First-principles data

compound & space group & case & method & remark & result & expt. \\
\hline
Ba2YAg5Se6 & C2/m & - & r²SCAN+rVV10 & - & average electron effective mass 0.61 mₑ & - \\
cubic ordered Hg$_{0.25}$Cd$_{0.75}$Te(210) slab & P$\bar{4}$3m, cubic & Hg (out of HgCd) termination above a half-occupied layer of Te, a half-occupied layer of Cd and 2 Te, from the bulk band edges & DFT-HSE06 & - & conduction band minimum below the vacuum level 4.2 eV & - \\
tetragonal niobium vanadium germanide Nb$_4$VGe$_3$ & I4/mcm, tetragonal & - & DFT-r2SCAN & - & nearest-neighbour Ge–Ge distance 2.51 Å; nearest-neighbour V–V distance 2.51 Å; V–Ge nearest-neighbor distance 2.59 Å; Nb–Ge nearest-neighbor distance 2.69 Å & - \\
kesterite copper zinc germanium selenide(112) slab & - & - & r²SCAN+rVV10 & may be polar & surface energy 0.6 J/m^2 & - \\
tetragonal hafnium titanium nitride HfTiN$_2$ & P4/mmm, tetragonal & - & Eliashberg theory (on r²SCAN's linear response, with PBEsol's spin-orbit correction) & - & γ (r2SCAN, with SOC correction if any) 7.74 mJ/(mol K²); anisotropic Migdal–Eliashberg critical temperature T$_c$ (r²SCAN, SOC-corrected where applicable) 18.1 K; λ 1.04; superconducting critical temperature T$_c$ (isotropic Migdal–Eliashberg, r2SCAN, with any spin–orbit coupling correction) 16.1 K; spread of the SC gap Δ(k) over the FS (r2SCAN, incl. any SOC correction) 64 %; intrinsic London penetration depth from r²SCAN, with any correction for spin-orbit coupling 36 nm & - \\
tetragonal Th$_5$Sc$_3$ intermetallic & P4/mmm, tetragonal & - & DFT-r2SCAN & - & optical dielectric constant (real part, 633 nm) -19; ε″(633 nm) 34 & - \\
cubic ordered Hf$_{0.5}$Zr$_{0.5}$Ta$_2$ & F$\bar{4}$3m, cubic & - & DFT-r2SCAN & - & hafnium 5d density of states at the Fermi energy per eV per hafnium atom 2.09; zirconium 4d density of states at the Fermi energy per eV per zirconium atom 2.02; tantalum 5d density of states at the Fermi energy per eV per tantalum atom 1.43 & - \\
triclinic silver zinc antimonide Ag$_6$ZnSb & P$\bar{1}$, triclinic & - & DFT-r2SCAN & - & ε″ (interband, 3 eV) 8.4; ε″ (interband, 5 eV) 3.9 & - \\
LaCo2GeP & I4mm & - & DFT-r2SCAN & - & Curie transition temperature 262 K; T$_{MF}$ 355 K; Weiss constant θ 355 K; spin wave (SW) bandwidth W$_{SW}$ 417 meV & - \\
monoclinic iron oxide Fe$_{11}$O$_{16}$ & P2/m, monoclinic & - & r²SCAN+U & - & modulus of rigidity (G) 36 GPa; modulus of elasticity in tension 100 GPa & - \\
crystalline Hf3YC4 on amorphous HfO2 with 4.5 O/nm² between them & - & - & r²SCAN with HSE06 band edges & a learned potential made the glass; doubtful & Schottky barrier Φ$_p$ 4.494 eV & - \\
tetragonal In$_2$Se$_3$ (indium(III) selenide) & I4$_1$md, tetragonal & temp. 300 K & r²SCAN+rVV10 & - & median mean free path Λ of thermal energy carriers 20 nm; κ-weighted median phonon speed 1.3 km/s; median phonon lifetime (heat-carrying modes) 14 ps & - \\
rhombohedral tantalum tungsten carbide Ta$_4$WC$_5$ & R$\bar{3}$m, rhombohedral & - & DFT-r2SCAN & - & ε″ (interband, 0.5 eV) 132; ε″ (interband, 0.75 eV) 53; ε″ (interband, 1 eV) 32; ε″ (interband, 1.25 eV) 21; ε″ (interband, 1.5 eV) 14; ε″ (interband, 2 eV) 10 & - \\
orthorhombic bismuth magnesium zinc oxide BiMgZnO$_4$ & Imma, orthorhombic & - & DFT-r2SCAN & - & calculated minimum direct energy gap 0.26 eV; calculated E$_{gap}$ with SO coupling 0.05 eV & - \\
monoclinic HfGa$_4$Al intermetallic & P2$_1$/m, monoclinic & - & DFT-r2SCAN & - & N(E$_F$) 0.30 per eV per atom & - \\
hexagonal LiAg$_3$Ge$_2$O$_6$ & P6$_3$/mcm, hexagonal & O vacancy & the study of a defect in HSE06 (with r²SCAN's lattice and size correction) & - & donor ionisation energy E$_C$ − E$_D$ calculated with HSE06 0.66 eV; energy distance from the anion vacancy's deepest charge transition level to the closer band edge with the HSE06 hybrid functional 1.02 eV & - \\
cubic GeO$_2$ (germanium dioxide) & Pa$\bar{3}$, cubic & - & DFT-PBEsol & - & average volume per atom 9 Å3/atom & GeO2 (P42/mnm): volume 9.22 Å³/atom (diffraction) \\
Mg2Pd3Zn3 & Pmmm & - & DFT-r2SCAN & - & elastic stiffness constant C$_{44}$ 72.9 GPa; elastic stiffness constant C$_{55}$ 68.9 GPa; elastic stiffness constant C$_{66}$ 35.2 GPa & - \\
triclinic C$_5$H$_{10}$Cl$_3$MoO$_2$ & P$\bar{1}$, triclinic & - & r²SCAN+rVV10 & - & 2p orbital population per O atom (occupied states) 4.4; VBM-referenced center of mass of the occupied O 2p partial DOS -4.90 eV; 3p orbital population per Cl atom (occupied states) 5.4; VBM-referenced center of mass of the occupied Cl 3p partial DOS -2.74 eV & - \\
Sr2CoCuN & P4/mmm & - & DFT-r2SCAN & - & 3d orbital population per Co atom (occupied states) 7.7; Co 3d-band center vs. E$_F$ (occupied states) -2.31 eV; 3d orbital population per Cu atom (occupied states) 9.9; Cu 3d-band center vs. E$_F$ (occupied states) -2.77 eV; 2p orbital population per N atom (occupied states) 4.5; N 2p-band center vs. E$_F$ (occupied states) -4.18 eV & - \\
tetragonal silver zinc aluminum telluride AgZn$_2$AlTe$_4$ & I$\bar{4}$2m, tetragonal & - & r²SCAN + spin-orbit coupling & - & undoped Seebeck coefficient α at 900 K (scattering rate ∝ DOS) -788 μV K⁻¹ & - \\
rhombohedral ordered Sn$_{0.75}$Ge$_{0.25}$Te & R3m, rhombohedral & - & r²SCAN+rVV10 & - & root mean square atomic displacement (Sn, ∥ c, 298 K) 0.123 Å; square root of the mean-square displacement (MSD) of Sn along an axis normal to c at 298 K 0.125 Å; root mean square atomic displacement (Ge, ∥ c, 298 K) 0.127 Å; square root of the mean-square displacement (MSD) of Ge along an axis normal to c at 298 K 0.141 Å; root mean square atomic displacement (Te, ∥ c, 298 K) 0.117 Å; square root of the mean-square displacement (MSD) of Te along an axis normal to c at 298 K 0.111 Å & - \\
tetragonal copper zirconium sulfide Cu$_4$ZrS$_4$ & I$\bar{4}$2m, tetragonal & - & DFT-r2SCAN & - & max. EO coefficient r$_{ij}$ 4.04 pm/V; maximum n³r 93.0 pm/V; maximum electro-optic figure of merit n³r/ε (ε along the field) 9.58 pm/V & - \\
monoclinic PdGeO$_4$ & C2/m, monoclinic & Ge interstitial & r²SCAN+rVV10 with HSE06 band edges & further charges may be stable & E$_{ZPL}$ (hole capture, initial charge +3) 1.27 eV; Franck–Condon shift for hole capture at charge +3 0.49 eV; mean energy of the phonons coupled to hole capture by a centre of charge +3 62 meV; lower bound to the Huang-Rhys S factor for hole capture at a centre in charge state +3 7.8; classical hole capture barrier from the configuration coordinate diagram (initial charge +3) 0.31 eV; PL peak position for radiative hole capture by the +3 charge state 0.78 eV & - \\